Task: estimate the PET-OMAD-S+D3(BJ) (machine-learned potential) result for Au4K3Cs [Im-3m, no. 229].
Answer: Hill shear modulus 10.97 GPa, Young's modulus E in the Hill approximation 28.42 GPa, highest phonon frequency at q = 0 for the cell used in the calculation 137.3 cm-1, E_mix (ref. CsAu and KAu, both Pm-3m) 17.75 meV atom⁻¹, isotropic Poisson ratio (VRH) 0.295 and longitudinal wave speed c_L in a polycrystal 2.217 km/s

Task: estimate the r²SCAN result for AuIn2LuO6 [P-1, no. 2] (remark: doubtful).
Answer: hole effective mass m_h* harmonically averaged over directions 1.318 m0

Task: estimate the r2SCAN+rVV10 result for As2Te [P-3m1].
Answer: real part of the dielectric constant at a wavelength of 633 nm -5.4 and imaginary part of the dielectric function at 633 nm 48

Task: estimate the r2SCAN+U result for a (010)-oriented surface of SrMnSe2O6 [P21/c, no. 14] (outermost layer O, subsurface half a layer of Se, O and SrO).
Answer: local moment on the manganese atoms nearest the surface 4.11 Bohr magnetons

Task: estimate the r2SCAN+rVV10 result for Ga2BaAs2 [P21/c, no. 14].
Answer: largest phonon frequency in the Brillouin zone 257 cm-1, DOS-weighted average phonon frequency ω_av 141 cm-1, Θ_D from the first moment of the phonon DOS 270 K, width of the widest forbidden frequency range between phonon bands 12 cm-1, zero-point energy (ZPE) 26.2 meV atom⁻¹ and specific heat capacity at constant volume c_V (T = 298 K) 0.279 J g⁻¹ K⁻¹

Q: What does HSE06+SOC give for the junction between InAs1−xPx (x = 0.9375) and InAs1−xPx (x = 0.5625), (001) orientation, at the in-plane lattice constant of InP?
A: The electron barrier from InAs0.0625P0.9375 into InAs0.4375P0.5625 is -0.174 eV, the hole barrier from InAs0.0625P0.9375 into InAs0.4375P0.5625 is -0.239 eV, the computed band gap of InAs0.0625P0.9375 is 1.309 eV and the computed band gap of InAs0.4375P0.5625 is 0.896 eV.

Task: estimate the r2SCAN+rVV10 result for EuFr2H4 [I4/mmm, no. 139].
Answer: magnetic moment 0.0 μB per atom

Task: estimate the r2SCAN+rVV10 result for RbNdTe2 [R-3m].
Answer: energy spacing of the two uppermost valence bands 0.00 eV

Task: estimate the r2SCAN+D3(BJ) result for LiRbTeI6 [P312, no. 149].
Answer: frequency of the lowest Γ-point optical mode (negative values denote imaginary frequencies) 19.44 cm-1, relative permittivity ε_r (electronic contribution, averaged over directions) 4.531, polarization-averaged long-wavelength refractive index 2.128 and signed birefringence (n_ε − n_ω) -0.270

Q: What does r²SCAN give for a (11-23)-oriented surface of HfSc17B36 [R-3m, no. 166]?
A: The surface formation energy is 2.9 J/m^2.

Q: What does MACE-MPA-0 (machine-learned potential) give for the point defect N(S) (site 3 of 3) in Ca6S5 [C2/m, no. 12] (1 in 15)?
A: The substitutional energy is 2.4 eV.

Task: estimate the HSE06 result for C17H19IN2O [P-1, no. 2].
Answer: computed VBM–CBM gap 3.0 eV

Task: estimate the r²SCAN result for ReMoC [P63mc, no. 186].
Answer: ρ 13.68 g/cm^3, E_coh 6.92 eV per atom and DOS at the Fermi level 0.735 per eV per atom

Task: estimate the r²SCAN result for NaZn2(SeO3)2(OH) [Pnma].
Answer: energy spacing of the two uppermost valence bands 0.00 eV

Q: What does r2SCAN+rVV10 give for amorphous Si55B29H11C5 at 2.268 g/cm³ (remark: a learned potential made the glass)?
A: The Cahill minimum lattice thermal conductivity at 300 K is 1.3 W/m·K, the high-temperature amorphous limit of thermal conductivity (Cahill–Pohl) is 1.7 W/m·K, the speed of sound (longitudinal) is 8.21 km/s and the S-wave velocity is 4.82 km/s.

Task: estimate the r²SCAN result for beta-Ga2Se3 [Cc].
Answer: G 23.2 GPa, Young modulus 56.9 GPa, Poisson coefficient 0.23, ρ 4.95 g/cm^3, incompressibility K 34.2 GPa and universal anisotropy index (5G_V/G_R + K_V/K_R − 6) 0.92
When it is measured, the bulk modulus is 51 GPa (powder, high-pressure X-ray diffraction). When Ga2Se3 (F-43m) is measured, the Young's modulus is 60.5 GPa (Berkovich nanoindentation).

Q: What does HISS give for Ni2HfSi2 [I4/mmm, no. 139] (on the lattice of TiNi2Si2)?
A: The frequency of the lowest Γ-point optical mode (negative values denote imaginary frequencies) is 161.2 cm-1.

Q: What does MACE-MPA-0 (machine-learned potential) give for Mo3V3Ge2 [Pmm2, no. 25]?
A: The frequency of the lowest Γ-point optical mode (negative values denote imaginary frequencies) is 82.82 cm-1.

Task: estimate the GGA-PBEsol result for BiAcLi [P-6m2, no. 187].
Answer: computed VBM–CBM gap 0.0 eV

Q: What does r2SCAN+rVV10 give for CuLa3GeSe7 [P63, no. 173]?
A: The percentage change in lattice constant a for a volume change of 1% is 0.32 and the percentage lattice strain Δc/c at 1% volume dilatation is 0.36.

Task: estimate the r²SCAN result for CrLaOS2 [Pnma, no. 62].
Answer: orientation-averaged linear CTE (1000 K) 10.9 ×10⁻⁶ K⁻¹ and orientation-averaged linear CTE (1300 K) 11.0 ×10⁻⁶ K⁻¹

Task: estimate the r2SCAN+U result for CrS2O8 [P1, no. 1].
Answer: second-order elastic constant C44 36.0 GPa, second-order elastic constant C55 36.4 GPa, second-order elastic constant C66 24.2 GPa, second-order elastic constant C14 5.9 GPa, second-order elastic constant C15 3.1 GPa and second-order elastic constant C16 1.2 GPa

Q: What does r2SCAN+U give for CrAl3Ca4SiBO14 [P1, no. 1]?
A: The Curie–Weiss temperature is -0.92 K.

Task: estimate the r²SCAN result for the (110) surface of Zr2Ir [I4/mcm].
Answer: surface formation energy 1.9 J/m^2